At the r²SCAN+rVV10 shifted to the HSE06 gap level, trigonal NaBiMgCl6 (sodium bismuth magnesium chloride) (P-31c) shows a photon energy at which the direct absorption coefficient reaches 1 μm⁻¹ of 5.01 eV, a theoretical blueshift of the absorption onset from the bandgap of 0.16 eV, a photon energy at which the direct absorption coefficient reaches 10 μm⁻¹ of 5.03 eV, an absorption coefficient at 589 nm from direct transitions of 0.00 per μm and a limiting efficiency of a 0.5-micrometre-thick solar cell based on the direct absorption spectrum of 0.0 %.
At the r²SCAN+rVV10 level, AgBCl4 (P-42c) shows a splitting of the top two valence bands of 0.12 eV.
At the r²SCAN shifted to the HSE06 gap with spin–orbit coupling level, rhombohedral Na2HfI6 (sodium hafnium iodide) (R-3) shows a no(589 nm) of 2.25 and a nc(589 nm) of 2.28.
According to r²SCAN+U, triclinic BiNiCrO5 (bismuth nickel chromium oxide) (P-1) has a stiffness coefficient c45 of 20.6 GPa, a stiffness coefficient c46 of 1.3 GPa and a stiffness coefficient c56 of 6.3 GPa.
At the DFT-LDA level, the (100) surface of ZrCo2P2 (I4/mmm) (7.3 Å film) shows a density of states N(E) averaged over approximately EF ± 0.2 eV of 0.795 states/eV per atom and a largest on-site spin moment of 0.001 μB.
According to r2SCAN meta-GGA, La2Pt4CuGa3 (P-4m2) has a CIE 1976 lightness of 77, a CIE 1976 a* coordinate of 6, a CIELAB b* (+ yellow, − blue) of 4 and a chroma in the CIE L*a*b* colour space of 7.
At the r2SCAN meta-GGA level, Sr2NiPt4Ga3 (P-4m2) shows a zz component of the Sr electric-field-gradient tensor in its principal axis system of 2.30 ×10²¹ V/m², an EFG asymmetry parameter η at the Sr site of 0.15, a Sr NQCC (absolute value) of 17.0 MHz, a highest NQR transition frequency for Sr of 2.83 MHz, a zz component of the Ni electric-field-gradient tensor in its principal axis system of -0.32 ×10²¹ V/m² and an EFG asymmetry parameter η at the Ni site of 0.00.
According to r²SCAN+rVV10, orthorhombic LaVP2 (lanthanum vanadium phosphide) (Cmm2) has a ΔEf of -1.31 eV atom⁻¹.
According to HSE06+D3, a two-dimensional structure of monoclinic BiSb3S3Te3 (Pm) (layer number N = 1) has an energy of cleavage of 0.21 J/m2.
According to r2SCAN meta-GGA, monoclinic LaTmS3 (lanthanum thulium sulfide) (P21/m) has an average volume per atom of 23.4 Å^3/atom. Experimentally, LaTmS3 (Pnma) has a volume of 23.19 Å³/atom (193 K, diffraction).
At the r2SCAN meta-GGA level, tetragonal Sc3Ir2Ga intermetallic (P4/mmm) shows a plasma frequency ωp of 3.70 eV, an rms band velocity at the Fermi level of 4.69 ×10⁵ m/s, a ρ0 × λ of 18.2 ×10⁻¹⁶ Ω m², a minimum plasma frequency of 3.68 eV, a highest plasma frequency ωp in any direction of 3.75 eV and a figure of merit ρλ along the optimal transport axis of 16.9 ×10⁻¹⁶ Ω m².
At the DFT (PBEsol) level, MgSnN2 (I-42d) (remark: doubtful) shows a static dielectric constant ε0 of 10.5.
According to r2SCAN meta-GGA, a (103)-oriented surface of orthorhombic UTaC2 (uranium tantalum carbide) (Pnma) has a work function φ of 3.68 eV.
According to r²SCAN with spin–orbit coupling, triclinic C14H10F3NO (P-1) has a valence-band spin-splitting energy of 0.00 meV, a k-linear spin-splitting coefficient of the valence band of 0.00 eV Å, a spin-orbit-induced spin splitting in the conduction band of 0.00 meV and a linear spin-splitting coefficient of the conduction band of 0.00 eV Å.
At the r²SCAN shifted to the HSE06 gap with spin–orbit coupling level, tetragonal Sr2Cs3I2Cl5 (I4/mmm) shows a photon energy at which the direct absorption coefficient reaches 1 μm⁻¹ of 5.14 eV, a theoretical blueshift of the absorption onset from the bandgap of 0.18 eV, a photon energy at which the direct absorption coefficient reaches 10 μm⁻¹ of 5.89 eV, an absorption coefficient at 589 nm from direct transitions of 0.00 per μm and a limiting efficiency of a 0.5-micrometre-thick solar cell based on the direct absorption spectrum of 0.0 %.
According to r2SCAN meta-GGA, BaAmF5 (C2/c) (remark: One compound that might be among its lowest competing phases, Ba4Am3F17 (structure by analogy, space group P1, with 48 atoms in its primitive cell), went uncalculated, so the energy above the hull may be too low) has an E above hull of 0.0 meV per atom.